At the HSE06+D3 level, bcc SF6 (Im-3m, No. 229) (pressure: 2 GPa) shows a lowest optical-branch frequency at the BZ center (negative for an imaginary mode) of -56.65 cm^-1.
At the r2SCAN+rVV10 shifted to the HSE06 gap level, C6H11Cl5OZr (P-1, No. 2) shows a direct-transition absorption onset at α = 1 × 10⁴ cm⁻¹ of 4.86 eV, a computed absorption threshold measured from the band-gap energy of 0.11 eV, a direct-transition absorption onset at α = 10 × 10⁴ cm⁻¹ of 5.05 eV, an optical absorption coefficient for vertical transitions at a wavelength of 589 nm of 0.00 per μm and an ideal solar cell efficiency for a 0.5 μm thick absorber with direct absorption only of 0.0 %.
At the r2SCAN+rVV10 level, SrZrAs2 (R-3m, No. 166) shows an elastic tensor component C11 of 136 GPa, an elastic tensor component C12 of 35.9 GPa, an elastic tensor component C13 of 49.7 GPa, an elastic tensor component C33 of 132 GPa, an elastic tensor component C44 of 63.9 GPa and an elastic tensor component C14 of 22.9 GPa.
At the DD-RSH-CAM level, Cr on W's site in YWN3 (C2/c) shows a (−1/−2) thermodynamic transition level above the valence band edge of 2.12 eV and a (−1/−2) thermodynamic transition level below the conduction band edge of 1.62 eV.
According to PBEsol, Zr3Ru2NbN6 (P3m1) has a lowest optical-branch frequency at the BZ center (negative for an imaginary mode) of 87.81 cm^-1.
According to r2SCAN+rVV10 and r2SCAN, Bi2GeSe4 (R3m) has a frequency of the strongest IR mode of 93 cm^-1, an intensity of the strongest IR band of 2092 km/mol, an IR intensity summed over all modes of 3019 km/mol and a highest polar LO phonon frequency of 202 cm^-1.
At the r2SCAN shifted to the HSE06 gap level, Ca2ThSi8O20 (I422) shows a direct-transition absorption onset at α = 1 × 10⁴ cm⁻¹ of 7.34 eV, a computed absorption threshold measured from the band-gap energy of 0.55 eV, a direct-transition absorption onset at α = 10 × 10⁴ cm⁻¹ of 7.97 eV, an optical absorption coefficient for vertical transitions at a wavelength of 589 nm of 0.00 per μm and an ideal solar cell efficiency for a 0.5 μm thick absorber with direct absorption only of 0.0 %.
In experiments on ScPd (Pm-3m), the volume is 17.69 Å³/atom (diffraction). At the PBEsol level, ScPd (Pm-3m) shows a mean atomic volume of 17.4 A^3/atom.
According to r2SCAN with HSE06 band edges, the Zn_{Cu} defect in Ca2CuZn2P3 (P63/mmc, No. 194) (under the most favorable growth conditions for the defect) has a formation energy at the VBM for charge state +1 of 0.14 eV and a formation energy at the VBM for charge state 0 of 0.90 eV.
According to r2SCAN, CuZnGaS3 (C2221, No. 20) has a theoretical density of 4.32 g/cc, an E_compound − E_competing phases of 3 meV per atom and an energy of cohesion of 3.64 eV per atom.
According to PBEsol, TiAgZnIn (P4mm) has an elastic constant C13 of 91.41 GPa, an elastic constant C33 of 139.7 GPa, an elastic constant C44 of 59.78 GPa, an unscreened plasma energy averaged over polarisation directions of 4.141 eV, a bare in-plane plasma frequency ω_p,ab of 4.300 eV and a c-axis unscreened plasma energy of 3.803 eV.
According to r2SCAN, Sc3Ni6Ga2 (Im-3m) has a reflectivity for light of wavelength 450 nm of 61 %, a reflectivity for light of wavelength 550 nm of 63 %, a reflectivity for light of wavelength 633 nm of 70 % and a reflectivity for light of wavelength 650 nm of 70 %.
At the r2SCAN level, SrNi2Si2 (Fddd, No. 70) shows a strontium 4d density of states at the Fermi energy per eV per strontium atom of 0.53, a nickel 3d density of states at the Fermi energy per eV per nickel atom of 0.57 and a silicon 3p density of states at the Fermi energy per eV per silicon atom of 0.46.
At the r2SCAN+rVV10 level, Rb2HgAuCl6 (C2/m) shows an E_hull of 38 meV per atom, an energy of cohesion of 2.74 eV per atom, a theoretical density of 4.48 g/cc and a SOC-corrected formation energy of -1.326 eV per atom.
According to r2SCAN with spin–orbit coupling, AgPtF5 (C2/c) (remark: The undoped crystal's own electrons and holes change the coefficient by 10 μV/K or more up to 10²⁰ per cm³ at 600 K and up to 10²¹ at 900 K, and the second set's often at heavier doping and lower temperature too. Those values, of which some even have their sign reversed, hang on the gap, and on giving electrons and holes the same relaxation time. r2SCAN usually makes a gap too narrow. HSE06 gives these bands a gap of 1.82 eV; The holes are so heavy that they may hop rather than move in bands, which the calculation assumes) has an undoped σ/τ along the least conducting axis at 300 K of 8e-05 ×10¹⁸ per Ω m s, an undoped σ/τ along the least conducting axis at 600 K of 0.019 ×10¹⁸ per Ω m s and an undoped σ/τ along the least conducting axis at 900 K of 0.11 ×10¹⁸ per Ω m s.
At the r2SCAN level, BaAg2Ta2O7 (I4/mmm, No. 139) shows a mean atomic volume of 14.2 A^3/atom.